{"formula": "AlAuSc", "sg": "P-62c", "case": "(11-22) facet, Au termination above Au and Sc and, on the other side, AuAl termination above Sc", "xc": "r2SCAN", "surface energy γ̄ (mean of top and bottom surfaces) [J m-2]": 1.42, "half the trace of the mean surface stress tensor (tensile positive) [N/m]": 1.3}
{"formula": "HfCoIn", "sg": "P-62m", "xc": "r2SCAN", "5d-projected local density of states at the Fermi level per eV per hafnium atom": 0.73, "3d-projected local density of states at the Fermi level per eV per cobalt atom": 0.78, "5s-projected local density of states at the Fermi level per eV per indium atom": 0.016, "5p-projected local density of states at the Fermi level per eV per indium atom": 0.41}
{"formula": "NiCuZn5", "sg": "P4/mmm", "xc": "r2SCAN", "bare conduction-electron plasma energy Ep [eV]": 8.17, "minimum principal-axis bare plasma energy ħω_p,min [eV]": 7.80, "lowest plasmon excitation energy [eV]": 12.57, "negative of the ratio of the real to the imaginary part of the permittivity at 633 nm": 1.3, "solar energy absorption of an opaque layer [%]": 23, "visible light transmittance of a 10 nm film [%]": 35}
{"formula": "AlCu4GaScTi", "sg": "P4/mmm", "xc": "r2SCAN", "ωp [eV]": 4.28, "rms band velocity at the Fermi level [×10⁵ m/s]": 6.32, "ρ0λ product [×10⁻¹⁶ Ω m²]": 17.4, "lowest plasma frequency ωp [eV]": 4.26, "highest plasma frequency ωp in any direction [eV]": 4.33, "resistivity–mean free path product along the best axis [×10⁻¹⁶ Ω m²]": 17.3}
{"formula": "InGa3N4", "sg": "Pm", "expt.": "In0.25Ga0.75N (alloy, wurtzite, P63mc): band gap 2.71 eV (film, spectroscopic ellipsometry)", "xc": "PBEsol", "theoretical band gap Eg [eV]": 1.0}
{"formula": "GaIn2Se2Te", "sg": "P3m1", "xc": "TASK", "theoretical band gap Eg [eV]": 0.9}
{"formula": "Pt2Mo-type MoNi2", "sg": "Immm", "case": "(011) facet, Ni termination above Mo", "xc": "r2SCAN", "work function Φ [eV]": 5.1}
{"formula": "CeSn3", "sg": "Pm-3m", "expt.": "Young's modulus 69 GPa (nanoindentation), C11 81 GPa", "xc": "r2SCANh", "G (polycrystalline average) [GPa]": 26.9, "Young's modulus (isotropic average) [GPa]": 70.5, "polycrystalline Poisson's ratio ν": 0.310, "elastic stiffness coefficient c11 [GPa]": 87.7, "elastic stiffness coefficient c12 [GPa]": 48.7, "elastic stiffness coefficient c13 [GPa]": 48.7}
{"formula": "Pd2MnSi", "sg": "Cmcm", "xc": "r2SCAN", "ωp [eV]": 4.65, "rms band velocity at the Fermi level [×10⁵ m/s]": 6.83, "ρ0λ product [×10⁻¹⁶ Ω m²]": 16.9, "lowest plasma frequency ωp [eV]": 3.85, "highest plasma frequency ωp in any direction [eV]": 5.64, "resistivity–mean free path product along the best axis [×10⁻¹⁶ Ω m²]": 11.4}
{"formula": "Cu2KP2Sc", "sg": "P-3m1", "xc": "r2SCAN", "unsigned quadrupole coupling constant (QCC) of Sc [MHz]": 0.948, "highest pure quadrupole resonance frequency of scandium [MHz]": 0.203, "electric field gradient Vzz at Cu [×10²¹ V/m²]": 8.59, "EFG asymmetry parameter η at the Cu site": 0.00, "unsigned quadrupole coupling constant (QCC) of Cu [MHz]": 45.7, "highest pure quadrupole resonance frequency of copper [MHz]": 22.9}
{"formula": "LaLiBi2", "sg": "P4/nmm", "case": "on the lattice of LaPdBi2", "xc": "r2SCAN", "average DOS within approximately ±0.2 eV of the Fermi level [states/eV per atom]": 0.266}
{"formula": "NiBi2 contact on Si(001)", "xc": "r2SCAN", "interfacial energy per unit area (γ_int) [J m-2]": -0.03}
{"formula": "Cd2MnN4P", "sg": "Fmm2", "xc": "HISS", "magnetization M [Bohr magnetons per atom]": 0.0}
{"formula": "calciborite (CaB2O4)", "sg": "Pccn", "xc": "r2SCAN", "vibrational Helmholtz energy A_vib at 50 K [meV/atom]": 112, "vibrational Helmholtz energy A_vib at 100 K [meV/atom]": 112, "vibrational Helmholtz energy A_vib at 200 K [meV/atom]": 107, "vibrational Helmholtz energy A_vib at 298 K [meV/atom]": 97, "vibrational Helmholtz energy A_vib at 600 K [meV/atom]": 38, "vibrational Helmholtz energy A_vib at 1000 K [meV/atom]": -87}
{"formula": "Ag3AuF6", "sg": "P21/c", "xc": "HSE06", "theoretical band gap Eg [eV]": 2.1}
{"formula": "Sc5Ti3N8", "sg": "R-3m", "xc": "r2SCAN", "rms displacement of Sc along c at 298 K [angstrom]": 0.054, "√⟨u_⊥c²⟩ of Sc at 298 K [angstrom]": 0.052, "rms displacement of Ti along c at 298 K [angstrom]": 0.056, "√⟨u_⊥c²⟩ of Ti at 298 K [angstrom]": 0.061, "rms displacement of N along c at 298 K [angstrom]": 0.059, "√⟨u_⊥c²⟩ of N at 298 K [angstrom]": 0.059}